First-principles data

PdSe2S2 in P-1 by HSE → calculated band gap 0.0 eV
ordered MoTe₀.₅S₁.₅ in P3m1 by r²SCAN+rVV10 → shear modulus 37.7 GPa, Young's modulus 91.8 GPa, Poisson ratio 0.22, density 5.84 g/cm³, hydrostatic bulk modulus 41.0 GPa, universal anisotropy index 4.3
film of Ni₃Hf on a-HfO₂ by r²SCAN with HSE06 band edges (remark: a learned potential made the glass; doubtful) → hole barrier 3.94 eV
BaFe2H6, (10-11) film, about 9 Å thick (on the ordered crystal's own axes) by GGA-PBEsol → lattice constant a 4.507 Å, lattice constant b 12.70 Å, height between the outermost atoms 7.826 Å
Cs2NaErCl6 in Fm-3m, Cl vacancy by r²SCAN+rVV10 with HSE06 band edges → unpaired electrons (charge +1) 0.00, unpaired electrons (charge 0) 1, unpaired electrons (charge -1) 0.00
Zn₂OS in I-42d, N(S) by r²SCAN with HSE06 band edges → zero phonon line (electron capture at charge 0) 1.59 eV, relaxation energy (electron capture at charge 0) 0.44 eV, mean phonon energy (electron capture at charge 0) 42 meV, emission peak if radiative (electron capture at charge 0) 1.16 eV
ordered In₀.₂₅Ga₀.₇₅P₀.₇₅Sb₀.₂₅ in P3m1, -1.6% biaxial strain in the (11-20) plane by HSEsol+SOC (remark: doubtful: so small a gap may close between the k-points) → calculated band gap 0.1 eV
Na₃CoO₃ in P-1 by r²SCAN+U shifted to the HSE06 gap → refractive index at long wavelengths 1.75, electronic permittivity 3.07, refractive index at 589 nm 1.81, birefringence at long wavelengths 0.190, birefringence at 589 nm 0.226, Abbe number 15
HfAs₂O₇ (hafnium pyroarsenate) in P2₁/c, As(Hf) by r²SCAN with HSE06 band edges → zero phonon line (hole capture at charge -1) 3.18 eV, relaxation energy (hole capture at charge -1) 1.02 eV, mean phonon energy (hole capture at charge -1) 74 meV, classical barrier to nonradiative capture (hole capture at charge -1) 1.14 eV, emission peak if radiative (hole capture at charge -1) 2.16 eV, emission width at 300 K (hole capture at charge -1) 0.69 eV
YIrSi in P4/nmm by r²SCAN → net magnetic moment 0.1 μB/atom
CrV₂MoN₄ in P-3m1, +2% biaxial strain in the (0001) plane, other dimensions held by PBEsol+DMFT → largest lasting moment of a d shell in the paramagnet 0.885 μB, largest instantaneous moment of a d shell 2.071 μB, mass enhancement of the quasiparticles 1.672
Sc₁₃Ga₂ in P-1 by r²SCAN → states at the Fermi level per eV per atom of its element (Sc 3d) 0.96, states at the Fermi level per eV per atom of its element (Ga 4s) 0.021, states at the Fermi level per eV per atom of its element (Ga 4p) 0.27
Cs₃Sb₂Br₉ (cesium antimony bromide) in P-3m1, start: r²SCAN by G0W0@r²SCAN → least direct gap by G0W0 from r2SCAN 3.27 eV, excess of the least direct gap over the band gap by G0W0 from r2SCAN 0.12 eV; vs measured: optical gap 2.66 eV (powder, exciton absorption peak)
KCuAu2S2 in C2/m by r²SCAN+rVV10 shifted to the HSE06 gap → refractive index at long wavelengths 2.50, electronic permittivity 6.27, refractive index at 589 nm 2.79, birefringence at long wavelengths 0.353, birefringence at 589 nm 0.552, onset of direct absorption at 1 per μm 2.43 eV
Ga₂Mo₃N₆ in P6₃/mcm by r²SCAN → density 7.62 g/cm³, cohesive energy 5.14 eV/atom, states at Fermi level 0.03 per eV per atom
MgCdZn₄Te₆ in Cm by GGA-PBEsol → formation energy -0.5 eV/atom
ScHf₂Zn₆ in P6/mmm by r²SCAN → shear modulus 74.9 GPa, Young's modulus 183 GPa, Poisson ratio 0.22, density 8.80 g/cm³, hydrostatic bulk modulus 110 GPa, universal anisotropy index 0.16
ZrMoGa₃ in Cm by r²SCAN → density 7.81 g/cm³, energy above competing phases 78 meV/atom, cohesive energy 4.35 eV/atom, states at Fermi level 0.34 per eV per atom
HgMoO₄ (mercury(II) molybdate) in C2/c by r²SCAN → lattice constant b 6.136 Å, lattice constant c 5.139 Å, density 7.241 g/cm³, mean distance to the nearest neighbour 1.845 Å, β of the conventional cell 111.6 °, shortest distance from O to its first shell of neighbours 1.721 Å; vs measured: a = 11.282, b = 6.055, c = 5.154 Å (structure determination, on the paper's own axes)
orthorhombic lutetium molybdate, Nb(Mo), site 8d at 0.14 0.39 0.38 by r²SCAN with HSE06 band edges → transition level above valence band (+2/+1) 1.13 eV, transition level below conduction band (+2/+1) 4.35 eV, transition level above valence band (0/-1) 2.03 eV, transition level below conduction band (0/-1) 3.46 eV
FeRu₃Si₂ in P4/mmm by r²SCAN → largest spin moment within a sphere 3.35 μB
ordered Na₁.₅Li₀.₅ThSe₃ in C2/m by r²SCAN+rVV10 → mean Bader basin volume (Na) 9.7 Å³, mean Bader basin volume (Li) 4.4 Å³, mean Bader basin volume (Th) 21.7 Å³, mean Bader basin volume (Se) 39.6 Å³
NaPtPaSe₃ in Cmcm by r²SCAN → electron density of states mass 16 m_e, effective density of conduction states at 300 K 1.5e+21 per cm³, distance to the next conduction band 0.00 eV, hole mass 1.3 m_e, hole density of states mass 3.8 m_e, effective density of valence states at 300 K 1.9e+20 per cm³
amorphous Al58Mg21Ti21 oxide by r²SCAN+rVV10 (remark: a learned potential made the glass) → Cahill-Pohl minimum thermal conductivity at 300 K 1.3 W/(m K), Cahill-Pohl minimum thermal conductivity at high temperature 1.7 W/(m K), longitudinal speed of sound 7.24 km/s, transverse speed of sound 3.86 km/s